Calculated properties

| Compound | Symmetry | Case | Functional | Remark | Result | experiment |
|---|---|---|---|---|---|---|
| zinc-blende SiGe | F4̄3m | nearest-neighbor Hᵢ–Fᵢ pair, ordered alloy structure | HSE06 | F_i can rearrange into a lower defect | complex binding energy (Fᵢ′ + Hᵢ• -> (Fᵢ–Hᵢ)×, > 0 is attractive) 1.21 eV | - |
| Co₂BaSbF₈ | P1̄ | - | r²SCAN+U | - | ΔEf -2.51 eV per atom | - |
| AuRbI₄O₁₂ | C2 | - | MACE-MPA-0 (machine-learned potential) | - | ΔEf -0.67 eV per atom | - |
| Tl₂RaPo₂ | R3̄m | - | HSE06+D3 | - | calculated Eg 1.09 eV | - |
| 2Ha-tantalum diselenide | - | - | r²SCAN+rVV10 | - | cell volume per atom 22.2 Å³/atom | volume = 21.58 Å³/atom (diffraction) |
| Ba6Te3Se2S | C2/m | - | r²SCAN+rVV10 | - | rms vibrational amplitude of barium along a single axis at T = 298 K 0.107 angstrom; rms vibrational amplitude of tellurium along a single axis at T = 298 K 0.109 angstrom; rms vibrational amplitude of selenium along a single axis at T = 298 K 0.109 angstrom; rms vibrational amplitude of sulfur along a single axis at T = 298 K 0.114 angstrom | - |
| NdSrIO₆ | P3̄1c | - | r2SCAN | 4f levels left out | energy above the convex hull 64 meV atom⁻¹; density ρ 5.34 g/cm^3; spin-orbit-corrected formation energy per atom -1.987 eV per atom | - |
| Co₃Mo₄ | P6/mmm | - | r2SCAN | - | average volume of molybdenum atoms by Bader partitioning 14.8 Å3; average volume of cobalt atoms by Bader partitioning 11.7 Å3 | - |